Simulation summary

(100)-oriented BaLaNi4In4 surface [#10] / RPBE (remark: relaxed again to a volume 10% larger than its try's) / E_ads(C) from RPBE 2.53 eV / E_ads(O) from RPBE -0.16 eV / difference in energy of adsorption (C minus O) at the GGA-RPBE level 2.69 eV
Sc3IrRh2Sn3 [#189] / HSE06 / computed band gap 0.00 eV
(0001)-oriented MnNb3S6 surface [#182], top layer half a layer of Mn, then 3 S / r²SCAN / electron work function 4.02 eV
SrY2PdO6 [#14] / r²SCAN / modulus of rigidity 58.3 GPa / Young's modulus E 150 GPa / Poisson ratio (ν) 0.29 / ρ 5.68 g/cm3 / bulk modulus 109 GPa / universal anisotropy index A^U 0.48
Mg2AsN3 [#36], As-site vacancy / r²SCAN with HSE06 band edges (remark: further charges may be stable) / number of unpaired electrons (q = +3) 0.00 / number of unpaired electrons (q = +1) 0.00 / number of unpaired electrons (q = -1) 0.00 / number of unpaired electrons (q = -2) 1
Ti3InN [Cmmm] / PBEsol / lowest ω_opt(Γ) (< 0 if imaginary) 63.50 cm-1 / EPC constant λ 0.612 / electronic mean free path at T = 300 K 2.454 nm
AuSn [I4/mmm] / r²SCAN / real part of the dielectric function at 633 nm -27 / Im(ε) at 633 nm 20
InGaAl3Sb5 [#44] / HSE06 / computed widest band gap in the vicinity of the Fermi level 1.256 eV / computed highest occupied to lowest unoccupied eigenvalue gap 1.256 eV
YCu2O4 [I41/a], neutral Y vacancy, Y-rich / r²SCAN / unrelaxed defect formation energy 13.42 eV / change in net magnetic moment 1 μ_B
CaMn4Al8 [#139] / r²SCAN / elastic stiffness constant C11 205 GPa / elastic stiffness constant C12 23.7 GPa / elastic stiffness constant C13 29.1 GPa / elastic stiffness constant C33 164 GPa / elastic stiffness constant C44 63.7 GPa / elastic stiffness constant C66 55.6 GPa
Sc2VFe3 [#194] / r²SCAN / logarithmic volume derivative of the magnetic moment 1.48 / bulk modulus 96.3 GPa
Mg0.625Zn0.375SiP2 [I-42d], random alloy / HSE06 / computed band gap 2.01 eV
CdTeO4 [#13] / r²SCAN / conduction-band density-of-states effective mass 0.27 m_e / Nc at 300 K 3.4e+18 cm⁻³ / energy separation to the next conduction band 3.20 eV / hole effective mass 2.2 m_e / density-of-states mass md* for holes 2.0 m_e / effective density of states in the valence band at 300 K 7.3e+19 cm⁻³
LaAg4ZnAl2 [R-3m] / r²SCAN / La 5d projected DOS at the Fermi level (states/eV per La atom) 1.13 / La 4f projected DOS at the Fermi level (states/eV per La atom) 0.080 / Ag 4d projected DOS at the Fermi level (states/eV per Ag atom) 0.065 / Zn 3d projected DOS at the Fermi level (states/eV per Zn atom) 0.007 / Al 3p projected DOS at the Fermi level (states/eV per Al atom) 0.61
Nb3W4Mo [I4/mmm], at 5 GPa / PBEsol / density of states within about 0.4 eV of the Fermi energy 0.501 states/eV per atom
hexagonal MnCoGe [#194], +0.8% (10-10) biaxial strain / r²SCAN / c-axis lattice parameter 5.367 angstrom / ρ 8.033 g/cm3 / average nearest-neighbor distance 2.456 angstrom / shortest Ge–X distance (X in the first shell) 2.342 angstrom / longest center-to-vertex distance in the Ge coordination polyhedron 2.717 angstrom / strain along the (10-10) plane normal -0.568 %; vs lab value: unstrained MnCoGe (P63/mmc): a = 4.067, c = 5.284 Å (neutron diffraction)
Ca2Mn2As2N [#139] / r²SCAN / electric field gradient Vzz at Ca -1.37 ×10²¹ V/m² / (Vxx − Vyy)/Vzz at the Ca site 0.00 / Ca quadrupolar coupling constant CQ (absolute value) 1.35 MHz / position of the highest-frequency peak in the calcium NQR spectrum 0.289 MHz / electric field gradient Vzz at Mn -6.72 ×10²¹ V/m² / (Vxx − Vyy)/Vzz at the Mn site 0.07
Th2Ge [I4/mcm] / r²SCAN / Im ε_inter at ħω = 0.5 eV 60 / Im ε_inter at ħω = 0.75 eV 62 / Im ε_inter at ħω = 1 eV 48 / Im ε_inter at ħω = 1.25 eV 41 / Im ε_inter at ħω = 1.5 eV 37 / Im ε_inter at ħω = 2 eV 28
Sc6AsN5 [#157] / r²SCAN / cell volume per atom 15.8 Å³ per atom
BaAgScTe3 [#11], evaluated at temperature T = 300 K / r²SCAN+rVV10 / median mean free path Λ of thermal energy carriers 21 nm / thermal-conductivity-weighted median phonon group velocity 1.6 km/s / median relaxation time of heat-carrying phonons 14 ps
V5Ge [Cmmm], (010) surface, 18.4 Å film / r²SCAN / average nearest-neighbor distance 2.545 angstrom / film thickness measured between the outermost atomic centers 16.43 angstrom / closest atom–atom distance 2.446 angstrom
WFeB4 [#187] / r²SCAN / resistivity–mean free path product along the worst axis 56.8 ×10⁻¹⁶ Ω m²
monoclinic YO(OH), (100) surface, top layer H, then 2 O, from the bulk band edges / HSE06 / surface ionization potential 6.01 eV
RbNb(AsO4)2 [C2/m] / r²SCAN / modulus of rigidity 17.7 GPa / Young's modulus E 44.1 GPa / Poisson ratio (ν) 0.25 / ρ 3.75 g/cm3 / bulk modulus 19.6 GPa / universal anisotropy index A^U 3.7